Task: estimate the SCAN result for TiAgIrAl (F-43m).
Answer: volume per atom 14.9 Å³/atom

Q: What does PBEsol+DMFT at 600 K with a fixed double counting, paramagnetic give for SrCoPH (P4/nmm)?
A: The DMFT gap in the paramagnetic phase is 0.0 eV, the DMFT mass renormalization is 1.5, the γ_DMFT per f.u. is 9.0 mJ/(mol K²), the max. local √⟨m_z²⟩ (DMFT) is 1.41 μB and the largest screened local moment along one axis from paramagnetic DMFT is 0.3 μB.

Task: estimate the r2SCAN result for MgCN2 (R-3m) (biaxially strained by +1.2% in the (0001) plane).
Answer: hole eff. mass (directional harmonic avg.) 1.176 m_0, strain energy 1.447 meV atom⁻¹ and direction-averaged in-plane stress σip (positive for tension) 2.132 GPa

Task: estimate the r2SCAN result for Li7RuRh (P3m1).
Answer: total magnetic moment per atom 0.00 μ_B/atom

Task: estimate the r²SCAN+rVV10 result for RbAg2VS4 (I-42m).
Answer: total magnetic moment per atom 0.00 μ_B/atom

Q: What does PBE give for rock salt CdO (at 4 GPa) (remark: doubtful)?
A: The average DOS within approximately ±0.2 eV of the Fermi level is 0.041 states/eV per atom.

Task: estimate the r2SCAN result for AlF3 (Fd-3m) (no spin).
Answer: volume per atom 14.0 Å³/atom
As measured, AlF3 (R-3c) has a volume of 10.90 Å³/atom (diffraction).

Q: What does r²SCAN+rVV10, from the Fermi surface give for LaB2C2 (P4/mbm)?
A: The directionally averaged Drude plasma energy is 4.74 eV.

Q: What does PBEsol give for Y2PdPt (Fm-3m) (wavelength: 633, thickness: 10)?
A: The plasma energy (minimum over polarisation directions) is 5.98 eV, the intermediate-to-maximum principal plasma frequency ratio is 1, the reflectivity R(λ = 633 nm) is 47 %, the quasi-static Q_LSPR (−ε1/ε2) at 633 nm is 0.21, the CIE 1976 lightness (L*) is 73 and the color coordinate a* is -5.

Task: estimate the PET-OMat-S (machine-learned potential) result for B at the C position (BC) in Ca2Si3C (R32) (substituted fraction x = 1/4).
Answer: ΔE_sub -1.00 eV

Q: What does r2SCAN give for Pt2Cu (P-3m1)?
A: The ΔHf is -0.12 eV/atom.

Q: What does PET-OMat-S+D3(BJ) (machine-learned potential) give for half-Heusler ScNiSb (-2.4% [001] uniaxial strain)?
A: The volume per atom is 18.0 Å³/atom.

Task: estimate the PBE result for a (100) slab of In2Ga3N2As3 (Imm2) (7.8 Å thick).
Answer: surface electron affinity χ 4.57 eV

Task: estimate the PBEsol, quasi-harmonic to first order result for BaTa2O6 (Pbam).
Answer: PBEsol mean coefficient of linear thermal expansion (CLTE) between 300 and 1000 K 8.3 ppm/K, direction-averaged linear CTE at 300 K from PBEsol 7.3 ppm/K, thermodynamic Gruneisen parameter γth from PBEsol at T = 300 K 1.09 and PBEsol temperature derivative of pressure at constant volume at 300 K 2.56 MPa/K

Task: estimate the r²SCAN result for GaSb with Be impurities at 10^18.5 cm⁻³, grown at 600 °C under conditions corresponding to 0.5 on a scale from anion-poor (0) to anion-rich (1).
Answer: log10 hole carrier concentration (cm-3) 18.68, acceptor depth 0.00997 eV, log10 of the solid solubility limit in atoms/cm³ 20.30 and dopant supersaturation -0.610 eV

Task: estimate the HSE06 result for Pb2TeO5 (C2/c).
Answer: calculated minimum direct band gap 3.65 eV

Task: estimate the r²SCAN+rVV10 result for Cs6PtO2 (P-31m).
Answer: total magnetic moment per atom 0.00 μ_B/atom

Task: estimate the r2SCAN result for Cs3Ag2Ge2Cl9 (Cm).
Answer: average electron effective mass 0.50 m_0

Task: estimate the an independent-particle absorption spectrum (r²SCAN+rVV10, shifted to HSE06's gap) result for SnI3Cl3 (P-1).
Answer: refractive-index anisotropy at 589 nm 0.792, optical constant n at 589 nm 2.54 and calculated absorption onset offset E_onset − Eg 0.21 eV

Q: What does DD-RSH-CAM with spin-orbit coupling give for Cs2NaGaSb2 (Ibam)?
A: The calculated energy band gap is 1.40 eV.

Q: What does r²SCAN+U+rVV10 give for Cs2CrCl4 (Cmce)?
A: The maximum spin polarization of the current over all directions is 0.0 %, the maximum altermagnetic spin splitting is 0.00 eV, the avg. altermagnetic splitting ΔE_avg is 0.000 eV and the stabilization energy of the best altermagnetic state over the best non-altermagnetic state is -71.0 meV per magnetic atom.

Q: What does PBEsol give for Mg2SiO4 (P-3m1) (started as C2/m)?
A: The ΔE relative to Pnma is 222.6 meV atom⁻¹.

Task: estimate the r2SCAN result for CrNb4Te4 (I4/m).
Answer: total magnetic moment per atom 0.00 μ_B/atom

Task: estimate the r2SCAN result for BaRhSn (P4/nmm).
Answer: modulus of rigidity 16 GPa and E 41 GPa